{"compound": "Al", "space_group": "Fm-3m", "system": "+1.12% shear strain between [001] and [110]", "method": "LDA", "average DOS within approximately ±0.2 eV of the Fermi level [states/eV per atom]": 0.381, "mean carrier speed at the Fermi energy [10⁵ m/s]": 14.91, "direction-averaged Drude plasma frequency [eV]": 12.48, "orientationally averaged ρλ figure of merit [10⁻¹⁶ Ω m²]": 5.071, "elastic strain energy [meV/atom]": 0.360, "τ [GPa]": 0.503, "experiment": "unstrained Al (Fm-3m): plasma energy = 14.76 eV (Drude fit to measurements, epsilon infinity taken as 1), product of resistivity and mean free path = 7.6 10⁻¹⁶ Ω m² (single crystal, by Fuchs' model, residual resistivity against thickness)"}
{"compound": "BaGeN", "space_group": "R-3m", "method": "vdW-DF-cx", "average DOS within approximately ±0.2 eV of the Fermi level [states/eV per atom]": 1.087}
{"compound": "V2CrMn", "space_group": "Fm-3m", "system": "(110) surface, 6.1 Å film", "method": "r2SCAN", "average DOS within approximately ±0.2 eV of the Fermi level [states/eV per atom]": 1.241}
{"compound": "tetragonal Ti5Rh4Co", "space_group": "P4/mmm", "method": "rMS-RPBEl", "average DOS within approximately ±0.2 eV of the Fermi level [states/eV per atom]": 0.967, "spin polarisation near the Fermi level [%]": 2.90}
{"compound": "cubic CoPtZn2(110) surface", "space_group": "Fm-3m", "system": "8.3 Å thick layer", "method": "HSE03", "average DOS within approximately ±0.2 eV of the Fermi level [states/eV per atom]": 0.294, "maximum atom-resolved spin moment [μB]": 1.950}
{"compound": "hexagonal Ag3PtGa3Ge2", "space_group": "P-62m", "method": "PBEsol", "remark": "doubtful", "average DOS within approximately ±0.2 eV of the Fermi level [states/eV per atom]": 0.310}
{"compound": "tetragonal SrAg2GaSn", "space_group": "I4mm", "method": "HISS", "average DOS within approximately ±0.2 eV of the Fermi level [states/eV per atom]": 0.348}
{"compound": "rhombohedral LaCuGa2", "space_group": "R-3m", "system": "same cell size and shape as LaAuGa2", "method": "r2SCAN", "average DOS within approximately ±0.2 eV of the Fermi level [states/eV per atom]": 0.432, "mean carrier speed at the Fermi energy [10⁵ m/s]": 5.594}
{"compound": "tetragonal NbW2Mo4(100) surface", "space_group": "I4mm", "system": "7.9 Å thick layer", "method": "HISS", "average DOS within approximately ±0.2 eV of the Fermi level [states/eV per atom]": 0.811}
{"compound": "Ta2W3Ti2", "space_group": "R-3m", "method": "OFR2", "average DOS within approximately ±0.2 eV of the Fermi level [states/eV per atom]": 1.185}
{"compound": "orthorhombic Ta3W2Mo3", "space_group": "Imm2", "system": "+0.5% (010) biaxial strain", "method": "r2SCAN", "average DOS within approximately ±0.2 eV of the Fermi level [states/eV per atom]": 0.521, "elastic strain energy [meV/atom]": 0.917, "average of the two in-plane principal stresses (tension taken as positive) [GPa]": 1.894}
{"compound": "orthorhombic molybdenum mononitride", "space_group": "Pnma", "system": "-2.4% [001] uniaxial strain", "method": "PBEsol", "average DOS within approximately ±0.2 eV of the Fermi level [states/eV per atom]": 0.420, "elastic strain energy [meV/atom]": 8.151, "uniaxial stress (tension positive) [GPa]": -11.19}
{"compound": "rhombohedral CrTiCN", "space_group": "R3m", "system": "at p = 7.5 GPa", "method": "optB88-vdW", "average DOS within approximately ±0.2 eV of the Fermi level [states/eV per atom]": 0.712, "mean carrier speed at the Fermi energy [10⁵ m/s]": 2.498, "spin polarisation near the Fermi level [%]": 43.47, "maximum atom-resolved spin moment [μB]": 1.795}
{"compound": "Pd4Au4Bi", "space_group": "I4/mmm", "system": "(100) surface, 8.7 Å film", "method": "PBEsol", "average DOS within approximately ±0.2 eV of the Fermi level [states/eV per atom]": 0.532}
{"compound": "tetragonal Ta3Pd2", "space_group": "I4/mmm", "system": "-2% (001) biaxial strain", "method": "HSE06", "average DOS within approximately ±0.2 eV of the Fermi level [states/eV per atom]": 0.504, "average of the two in-plane principal stresses (tension taken as positive) [GPa]": -5.589}
{"compound": "Sr2Ga2Ge", "space_group": "C2/m", "system": "(010) surface, 4.2 Å film", "method": "HSE06", "average DOS within approximately ±0.2 eV of the Fermi level [states/eV per atom]": 0.609}